Q: What does r2SCAN + SOC give for electrons in the conduction band of NdB3O6 [C2/c, #15]?
A: The S (900 K, doping 1e+18 cm⁻³) is -798 uV/K, the S (900 K, doping 1e+19 cm⁻³) is -600 uV/K, the S (900 K, doping 1e+20 cm⁻³) is -401 uV/K and the S (900 K, doping 1e+21 cm⁻³) is -202 uV/K.

Measurements on InBi (P4/nmm) find a volume of 29.88 Å³/atom (diffraction).
Task: estimate the r2SCAN+rVV10 result for InBi [Fm-3m].
Answer: cell volume per atom 30.1 Å^3/atom

Q: What does r2SCAN give for Os2PO5 [I41/amd] (-3% uniaxial strain along [001])?
A: The a-axis length is 5.470 Å, the c lattice constant is 12.39 Å, the density is 8.807 g/cc, the mean nearest-neighbour distance is 1.732 Å, the shortest P nearest-neighbour distance is 1.531 Å and the maximum distance from P to its first-shell neighbors is 1.531 Å.

Task: estimate the r2SCAN+U result for CdSnVF6 [P-31c, #163].
Answer: V-projected spin moment magnitude from a calculation with spin-orbit coupling 2.29 μB and total spin moment (SOC included) 3.00 μB per formula unit

Q: What does PET-OMat-S (machine-learned potential) give for Ga6AlN7 [I-4m2]?
A: The c44 is 150.8 GPa, the Hill-averaged Poisson ratio is 0.236, the Vickers hardness (empirical model) is 16.40 GPa, the longitudinal sound velocity vl (polycrystalline) is 7.519 km/s, the shear sound speed (polycrystalline) is 4.420 km/s and the Debye temperature (elastic) is 644.4 K.

Q: What does r2SCAN give for Ba2CaAu [P4mm, #99]?
A: The shortest Ca–Au bond length is 3.15 Å, the shortest Ba–Au bond length is 3.46 Å and the closest Ba–Ba contact distance is 3.92 Å.

Task: estimate the r2SCAN result for the (2-1-13) facet of LaMoN3 [R-3, #148].
Answer: VBM depth below vacuum 4.49 eV

Task: estimate the HSE06 result for a C atom occupying a Si lattice site complexed with a Si vacancy in β-Si3N4 [P63/m, #176] (remark: C_Si–v_Si(+2) can rearrange into a lower defect; the host may rearrange around C_Si–v_Si(+2); C_Si–v_Si can rearrange into a lower defect).
Answer: total magnetic moment in charge state +2 2 μB

Task: estimate the r2SCAN result for the (01-18) facet of Sc3Rh4Zn [R-3m, #166].
Answer: electron work function 4.06 eV

Task: estimate the r2SCAN result for the (110) facet of Zn3BeS4 [I-42m, #121] (terminated by S over 2 Zn, from the bulk band edges).
Answer: CBM depth below vacuum 2.99 eV

Q: What does HSE06 give for Sb(HF2)F4 [C2/m, #12]?
A: The calculated band-gap energy is 6.79 eV.

Task: estimate the r2SCAN+rVV10 result for a β-TeO3 (11-20)/rhombohedral RbSmS2 (10-14) junction.
Answer: ideal work of separation 1.55 J/m², minimum atom–atom distance between film and substrate 1.70 Å and dipole-induced potential shift at the interface 2.24 eV

Q: What does r2SCAN give for Li4Ba3Sn8 [C2/m, #12]?
A: The elastic shear modulus is 22 GPa and the Young modulus is 55 GPa.

Task: estimate the HSE06 result for a neutral Rh vacancy in Sr2Rh2GeSi [P4mm, #99] (supercell size: 24 atoms, reference: pure elements) (remark: doubtful: it includes the strain energy of another functional's geometry).
Answer: E_f 3.00 eV

Task: estimate the r2SCAN result for Na2YScSeS3 [R3m, #160].
Answer: bulk modulus 50 GPa

Q: What does r2SCAN give for Fe2MnGa [I4/mmm, #139]?
A: The mean atoms-in-molecules (AIM) charge on Fe is 0.00 e, the mean atoms-in-molecules (AIM) charge on Mn is 0.30 e and the mean atoms-in-molecules (AIM) charge on Ga is -0.31 e.

Task: estimate the r2SCAN result for TaIr on SiGe(110).
Answer: interfacial energy γ 1.03 J/m²

Q: What does ensemble Monte Carlo (on r2SCAN's valleys corrected by HSE06) give for PbBiO2Br [I4mm, #107] (remark: still rising where the simulation ends)?
A: The maximum of the electron velocity–field curve is 1.48 10⁷ cm/s.

Q: What does r2SCAN+rVV10 give for C34H32CoN6O6 [P-1]?
A: The 45 component of the elastic stiffness tensor in Voigt notation is -8.8 GPa, the 46 component of the elastic stiffness tensor in Voigt notation is -2.1 GPa and the 56 component of the elastic stiffness tensor in Voigt notation is 3.6 GPa.

Q: What does r2SCAN+U and HSE06 give for BaNi4O8 [R-3m]?
A: The εs is 10.6.

Q: What does r2SCAN+rVV10 give for amorphous As34Se23S22Ag21 (remark: a learned potential made the glass; its conductivities tend to be high)?
A: The Cahill-Watson-Pohl minimum thermal conductivity at T = 300 K is 0.38 W/m·K, the Cahill minimum lattice thermal conductivity κ_min at high temperature is 0.39 W/m·K, the P-wave velocity VP is 2.90 km/s and the vT is 1.42 km/s.

Task: estimate the PBEsol, harmonic result for NaCl-type HfC.
Answer: minimum PBEsol ω_opt at Γ (< 0 if imaginary) 452 cm^-1, highest Γ-point phonon frequency without LO-TO splitting (PBEsol) 452 cm^-1, PBEsol frequency of the softest cell-doubling mode (negative values denote imaginary modes) 138 cm^-1, PBEsol minimum phonon frequency ω_min (negative if imaginary, otherwise set to 0) 0 cm^-1, maximum phonon frequency (PBEsol) 696 cm^-1 and ⟨ωph⟩ from PBEsol 366 cm^-1

Q: What does r2SCAN give for YAu2O4 [C2/c, #15]?
A: The 11 component of the elastic stiffness tensor in Voigt notation is 231 GPa, the 12 component of the elastic stiffness tensor in Voigt notation is 113 GPa, the 13 component of the elastic stiffness tensor in Voigt notation is 115 GPa, the 22 component of the elastic stiffness tensor in Voigt notation is 277 GPa, the 23 component of the elastic stiffness tensor in Voigt notation is 125 GPa and the 33 component of the elastic stiffness tensor in Voigt notation is 229 GPa.

Q: What does r2SCAN give for EuGe3 [P63/mmc]?
A: The abs(CQ) for Ge is 31.1 MHz and the highest zero-field quadrupole resonance frequency of the Ge nuclei is 5.17 MHz.